First-principles data

DFT (r2SCAN) gives FeLiCsS2 (space group No. 67) an elastic constant (C44) of 15.6 GPa, an elastic constant (C55) of 25.5 GPa and an elastic constant (C66) of 20.3 GPa.
hybrid DFT (HSE06) gives a Sn dopant on a Mg site in α-trimagnesium dinitride (sublattice concentration 1/24) a substitution energy of 3.70 eV.
DFT (r2SCAN) gives PtRh5Hf2 (space group No. 55) a colour CIELAB (L*) of 72, a colour CIELAB (a*) of 16, a colour CIELAB (b*) of -11 and a colour CIELAB (C*) of 19.
r2SCAN+rVV10 predicts that RuKCl4 (space group No. 2) has a field gradient Vzz (K) of 1.11 ×10²¹ V/m², a field gradient's asymmetry (K) of 0.99, a quadrupole coupling size (K) of 1.62 MHz, a highest NQR line (K) of 0.932 MHz, a field gradient Vzz (Ru) of -17.9 ×10²¹ V/m² and a field gradient's asymmetry (Ru) of 0.08.
r2SCAN+U predicts that VMg2F6 (space group No. 136) has a hole mass (in the ab plane) of 31 m_e.
DFT (PBEsol) predicts that GaZn2LiS4 (space group No. 121) has a lowest optical phonon at the zone centre (negative if imaginary) of 98.66 cm⁻¹, a mean electronic relative permittivity of 5.603, a long-wavelength refractive index (mean over directions) of 2.367 and a birefringence (extraordinary less ordinary index) of 0.030.
PET-OMAD-S (machine-learned potential) gives L10 CuAu (space group No. 123) a lowest optical phonon at the zone centre (negative if imaginary) of 145.0 cm⁻¹.
hybrid DFT (HSE06) gives the Al–La complex (Al_Hf–La_Hf) in ordered Hf0.5Zr0.5O2 (space group No. 7) (modeled as an ordered alloy) a net spin moment (charge -2) of 0 μB.
DFT (r2SCAN) predicts that sodium aluminum dioxide (NaAlO2) (space group No. 33) (600 K) has a frequency below which heat is carried (50%) of 73 cm-1 and a frequency below which heat is carried (90%) of 254 cm-1.
r2SCAN+rVV10, against HSE06's band edges gives a Tl dopant on a Cd site in ordered Mg0.25Cd0.75S (space group No. 215) a defect's donor level, below the conduction-band bottom of 1.01 eV and a defect's deepest level, from the nearer band edge of 1.01 eV.
r2SCAN with HSE06 band edges gives interstitial H in Cu2AgSbS4 (space group No. 121) (remark: further charges may be stable) a transition level above valence band (+1/-1) of 0.53 eV and a transition level below conduction band (+1/-1) of 0.18 eV.
DFT (r2SCAN) gives Cd2PdK2Cl8 (space group No. 12) (remark: doubtful) an electron effective mass of 3.28 electron masses.
rVV10 predicts that VMo2S3Se3 (space group P3m1) has an elastic constant C33 of 49.41 GPa, an elastic constant C44 of 14.55 GPa and a Poisson's ratio (Hill average) of 0.239.
r2SCAN+rVV10 predicts that Mn3K2Po4 (space group No. 72) has a largest atomic moment of 4.36 μB, a magnetisation of 0.00 T and a lead of parallel spins over the best other order of -206 meV per magnetic atom.
DFT (r2SCAN) predicts that crystalline Zr3TiN4 on amorphous Al2O3 (remark: a learned potential made the glass; this method failed its lab check) has an effective work function of 2.967 eV.
MN12-L predicts that ordered HfSi0.5Ge0.5 (space group No. 38) (in the Ti2SiGe lattice) (remark: doubtful) has a mean Fermi velocity of 5.122 10⁵ m/s.
r2SCAN+U gives potassium chromite (KCrO2) (space group No. 194) (remark: without scattering by spins) a lattice thermal conductivity along a at 300 K by the Boltzmann equation in r2SCAN+U of 28.44 W/(m K), a lattice thermal conductivity along b at 300 K by the Boltzmann equation in r2SCAN+U of 28.44 W/(m K), a lattice thermal conductivity along c at 300 K by the Boltzmann equation in r2SCAN+U of 13.73 W/(m K), a lattice thermal conductivity in its best direction at 300 K by the Boltzmann equation in r2SCAN+U of 28.44 W/(m K) and a mean lattice thermal conductivity with one isotope of each element at 300 K by the Boltzmann equation in r2SCAN+U of 24.21 W/(m K).
PBEsol+SOC predicts that ErAgS2 (space group No. 166) has a density of states within about 0.2 eV of the Fermi level of 1.528 states/eV per atom, a largest spin moment on one atom of 2.495 μB and a largest orbital moment on one atom, in size of 3.148 μB.
r2SCAN+rVV10 predicts that BAsO3 (space group No. 2) has a field gradient Vzz (B) of 2.74 ×10²¹ V/m², a field gradient's asymmetry (B) of 0.06, a quadrupole coupling size (B) of 2.69 MHz, a highest NQR line (B) of 1.35 MHz, a field gradient Vzz (As) of -28.6 ×10²¹ V/m² and a field gradient's asymmetry (As) of 0.11.
SevenNet-l3i5 (machine-learned potential) gives Bi2Si3O9 (space group No. 176) ((10-10)-plane biaxial strain: +0.75%) an energy relative to the unstrained cell of 0.530 meV/atom and a mean in-plane stress, positive in tension of 0.769 GPa.
hybrid DFT (HSE06) predicts that the C–Li complex (C_N–Li_Al) in aluminium nitride (AlN) (remark: C_N–Li_Al(+2) has rearranged away from the named sites; C_N–Li_Al can rearrange into a lower defect) has a binding energy (positive if they attract) (C_N(+1) + Li_Al(+1) → C_N–Li_Al(+2)) of 4.28 eV.
DFT (r2SCAN) gives AgNi2La5 (space group No. 140) a field gradient Vzz (Ni) of -4.46 ×10²¹ V/m², a field gradient's asymmetry (Ni) of 0.15, a quadrupole coupling size (Ni) of 17.5 MHz, a highest NQR line (Ni) of 8.77 MHz, a field gradient Vzz (Ag) of -1.69 ×10²¹ V/m² and a field gradient's asymmetry (Ag) of 0.00.
hybrid DFT (HSE06) predicts that Co2BaO4 (space group No. 36) has a largest atomic moment of 2.82 μB, a magnetisation of 0.00 T and a lead of parallel spins over the best other order of -223 meV per magnetic atom.
r2SCAN with spin–orbit coupling gives holes in Ti3Zn2O8 (space group No. 212) a highest power factor over relaxation time (300 K) of 12 ×10¹⁰ W/(m K² s).
DFT (r2SCAN) predicts that Rb2CaNp3O12 (space group C2/m) has a nearest neighbours (Np–O) of 1.86 Å, a nearest neighbours (Ca–O) of 2.33 Å and a nearest neighbours (Rb–O) of 3.18 Å.
DFT (r2SCAN) gives Al4Ni2ScLa (space group No. 38) a mean Bader basin volume (La) of 21.7 Å³, a mean Bader basin volume (Sc) of 12.8 Å³, a mean Bader basin volume (Ni) of 26.3 Å³ and a mean Bader basin volume (Al) of 13.8 Å³.
DFT (r2SCAN) predicts that ordered TiTe0.75Se0.25 (space group No. 5) has a lowest optical phonon at the zone centre (negative if imaginary) of 101.7 cm⁻¹.
DFT (LDA) gives AuSn (space group No. 221) a density of states within about 0.2 eV of the Fermi level of 0.419 states/eV per atom, a mean Fermi velocity of 12.41 10⁵ m/s, a shear modulus (Hill average) of 12.53 GPa, a Young's modulus (Hill average) of 36.24 GPa, a Poisson's ratio (Hill average) of 0.446 and a longitudinal speed of sound in a polycrystal of 3.186 km/s. When AuSn (P63/mmc) is measured, the Young's modulus is 87 GPa (nanoindentation). When AuSn (δ, P63/mmc) is measured, the Poisson's ratio is 0.3 (bulk specimen, resonance).
r2SCAN with HSE06 band edges predicts that a P vacancy in ordered Ga0.75Al0.25P (space group No. 121) (remark: further charges may be stable) has an emission width at 300 K (hole capture at charge 0) of 0.36 eV.
r2SCAN shifted to the HSE06 gap predicts that NaCdF4 (space group P21/c) has a refractive index at 589 nm (at 11° from c) of 1.12, a refractive index at 589 nm (along b) of 2.20 and a refractive index at 589 nm (at 32° from a) of 3.01.
DFT (r2SCAN) gives Ti6ON2 (space group No. 162) a bulk modulus of 203 GPa.
hybrid DFT (HSE06) gives MgAlB4 (space group P6/mmm) a density of states within about 0.2 eV of the Fermi level of 0.078 states/eV per atom.